Compound	Space group	Case	experiment	Theory	Result
Mg2Pd5CdBi2	R3m	-	-	a learned potential, quasi-harmonic to first order, at constant pressure, on a structure that the potential relaxed and DFT didn't	heat capacity at constant pressure at 300 K by a learned potential 254 J/(mol K)
ScTcRuSb	P4/nmm	element: Sb	-	a learned potential, harmonic, on a structure that the potential relaxed and DFT didn't	ratio of the lowest phonon gap's upper edge to its lower (1 if there is no gap) by a learned potential 1.19; zero-point energy by a learned potential 34.6 meV per atom; vibrational entropy at 298 K by a learned potential 120.0 J/(mol K); mean frequency of Sb's vibrations by a learned potential 156 cm⁻¹; root-mean-square displacement of Sb along one axis at 298 K by a learned potential 0.060 Å
ZrHfC2	P4/mmm	-	-	PET-OMAD-S (machine-learned potential)	entropy at 298.15 K 76.60 J/(mol K)
Ru2IrNi	P-6m2	-	-	PET-OMAD-S (machine-learned potential)	lowest optical phonon at the zone centre (negative if imaginary) 126.8 cm⁻¹; mean linear thermal expansion coefficient at 300 K 6.871 10⁻⁶/K; thermal expansion coefficient across the c axis at 300 K 5.782 10⁻⁶/K; thermal expansion coefficient along the c axis at 300 K 9.050 10⁻⁶/K; mean Grüneisen parameter at 300 K 2.082; heat capacity at constant pressure at 300 K 94.36 J/(mol K)
Zn2SeS	P-4m2	-	-	PET-OMAD-S (machine-learned potential)	mean linear thermal expansion coefficient at 300 K 7.022 10⁻⁶/K; mean Grüneisen parameter at 300 K 0.788; heat capacity at constant pressure at 300 K 93.00 J/(mol K); entropy at 298.15 K 131.72 J/(mol K)
B2 LiMg	Pm-3m	-	-	PET-OMAD-S (machine-learned potential)	mean linear thermal expansion coefficient at 300 K 32.19 10⁻⁶/K; mean Grüneisen parameter at 300 K 1.288; heat capacity at constant pressure at 300 K 46.74 J/(mol K); entropy at 298.15 K 55.30 J/(mol K)
YCo2Si2	I4/mmm	element: Y	-	r2SCAN+rVV10, harmonic, at constant volume	harmonic heat capacity at 298 K by r2SCAN 107.0 J/(mol K)
Ba5(AsO4)3Cl	P63/m	-	-	r2SCAN, harmonic, at constant volume	harmonic heat capacity at 298 K by r2SCAN 418 J/(mol K)
hexagonal TaSi2	-	-	linear thermal expansion coefficient 8.9 10⁻⁶/K (hexagonal), heat capacity 65.34 J/(mol K) (298.15 K), standard entropy 75.3 J/(mol K) (hexagonal, 298 K)	PBEsol	lowest optical phonon at the zone centre (negative if imaginary) 108.7 cm⁻¹; mean linear thermal expansion coefficient at 300 K 6.841 10⁻⁶/K; mean Grüneisen parameter at 300 K 1.586; heat capacity at constant pressure at 300 K 66.39 J/(mol K); entropy at 298.15 K 70.14 J/(mol K)
TbCo2B2	I4/mmm	-	-	PBEsol, harmonic	vibrational entropy at 298 K by PBEsol 101.5 J/(mol K); lowest phonon among the waves that double the cell (negative if imaginary) by PBEsol 95 cm⁻¹; highest phonon at Γ without the LO shift by PBEsol 611 cm⁻¹; mean phonon frequency by PBEsol 343 cm⁻¹; zero-point energy by PBEsol 63.8 meV per atom; ratio of the lowest phonon gap's upper edge to its lower (1 if there is no gap) by PBEsol 1.27
arsenolite (As4O6)	Fd-3m	-	standard entropy 25.6 cal/(mol K) for As2O3 (arsenolite, 298.15 K)	r2SCAN+rVV10, harmonic	ratio of the lowest phonon gap's upper edge to its lower (1 if there is no gap) by r2SCAN 1.69; zero-point energy by r2SCAN 66.8 meV per atom; vibrational entropy at 298 K by r2SCAN 212 J/(mol K)
BaAu4Si	P6/mmm	-	-	a learned potential, quasi-harmonic to first order, at constant pressure, on a structure that the potential relaxed and DFT didn't	heat capacity at constant pressure at 300 K by a learned potential 150.0 J/(mol K)
RbYS2	R-3m	-	-	PET-OMAD-S (machine-learned potential)	entropy at 298.15 K 139.48 J/(mol K)
B2 MgTl	Pm-3m	-	-	PET-OMAD-S (machine-learned potential)	mean linear thermal expansion coefficient at 300 K 28.59 10⁻⁶/K; mean Grüneisen parameter at 300 K 1.911; heat capacity at constant pressure at 300 K 51.04 J/(mol K); entropy at 298.15 K 95.70 J/(mol K)
Ba4BN3H2	R-3m	temperature: 300	-	self-consistent phonons (a learned potential corrected by r2SCAN, on DFT's structure as the potential relaxed it when warm)	vibrational entropy at 300 K by SCPH in a potential corrected to r2SCAN 287 J/(mol K); temperature from which it is stable by SCPH in a potential corrected to r2SCAN 0.0 K
rock-salt NaCl	Fm-3m	at 2 GPa	NaCl (Fm-3m) at ambient pressure: Grüneisen parameter 1.55, heat capacity 50.5 J/(mol K) (298.15 K, evaluated compilation); NaCl (cubic, Fm-3m) at ambient pressure: linear thermal expansion coefficient 40 10⁻⁶/K (single crystal, 298 K); NaCl (halite, Fm-3m) at ambient pressure: standard entropy 72.5 J/(mol K) (298 K)	PBEsol	mean linear thermal expansion coefficient at 300 K 26.85 10⁻⁶/K; mean Grüneisen parameter at 300 K 1.502; heat capacity at constant pressure at 300 K 48.98 J/(mol K); entropy at 298.15 K 66.68 J/(mol K)